Computed values

With RPBE, we obtain for alpha-trizinc diphosphate (compare: elements) a volume V from the Hammer–Hansen–Nørskov functional (RPBE) of 14.37 Å3/atom and a RPBE formation energy of -1.809 eV/atom. Measurements on Zn3(PO4)2 (C2/c) find a volume of 12.80 Å³/atom (diffraction). Measurements on Zn3(PO4)2 (phase not stated) find a formation enthalpy of -2892 kJ/mol (298 K).